Computed values

Task: estimate the r2SCAN result for BaSr3In (P21/c).
Answer: magnitude of e²qQ/h at the In site 58.6 MHz and In NQR frequency ν_NQR (highest line) 9.55 MHz

Task: estimate the r2SCAN result for SrHgO2 (R-3m).
Answer: magnitude of e²qQ/h at the O site 8.30 MHz and O NQR frequency ν_NQR (highest line) 2.49 MHz

Task: estimate the r2SCAN result for Ca₄CoNi₂C₅ (C2/m).
Answer: magnitude of e²qQ/h at the Ni site 34.3 MHz and Ni NQR frequency ν_NQR (highest line) 17.4 MHz

When SrSO4 (Pnma) is measured, the quadrupole coupling is 1.31 MHz (for S, for ³³S, by solid-state NMR).
Q: What does r2SCAN give for SrSO4 (I41/a)?
A: The magnitude of e²qQ/h at the S site is 0.249 MHz, the S NQR frequency ν_NQR (highest line) is 0.124 MHz, the main component Vzz of the EFG tensor at O is 13.9 ×10²¹ V/m², the oxygen electric field gradient (EFG) asymmetry parameter is 0.11, the magnitude of e²qQ/h at the O site is 8.60 MHz and the O NQR frequency ν_NQR (highest line) is 2.57 MHz.

Q: What does r2SCAN+U give for CaLaCrMoO6 (Pc)?
A: The magnitude of e²qQ/h at the La site is 49.8 MHz, the La NQR frequency ν_NQR (highest line) is 10.1 MHz, the main component Vzz of the EFG tensor at Cr is -2.30 ×10²¹ V/m², the chromium electric field gradient (EFG) asymmetry parameter is 0.67, the magnitude of e²qQ/h at the Cr site is 8.36 MHz and the Cr NQR frequency ν_NQR (highest line) is 4.48 MHz.

Task: estimate the r2SCAN result for Hf₂TiCu₄Si₄ (Immm).
Answer: magnitude of e²qQ/h at the Ti site 9.34 MHz, Ti NQR frequency ν_NQR (highest line) 1.80 MHz, main component Vzz of the EFG tensor at Cu -2.34 ×10²¹ V/m², copper electric field gradient (EFG) asymmetry parameter 0.37, magnitude of e²qQ/h at the Cu site 12.5 MHz and Cu NQR frequency ν_NQR (highest line) 6.36 MHz

Q: What does r2SCAN+rVV10 give for K₂N₂Se (C2/c)?
A: The magnitude of e²qQ/h at the N site is 5.15 MHz, the N NQR frequency ν_NQR (highest line) is 3.86 MHz, the main component Vzz of the EFG tensor at Se is 0.27 ×10²¹ V/m² and the selenium electric field gradient (EFG) asymmetry parameter is 0.62.

Task: estimate the r2SCAN result for hexagonal potassium lithium sulphate.
Answer: magnitude of e²qQ/h at the Li site 0.051 MHz, Li NQR frequency ν_NQR (highest line) 0.026 MHz, main component Vzz of the EFG tensor at S 0.33 ×10²¹ V/m², sulfur electric field gradient (EFG) asymmetry parameter 0.00, magnitude of e²qQ/h at the S site 0.562 MHz and S NQR frequency ν_NQR (highest line) 0.281 MHz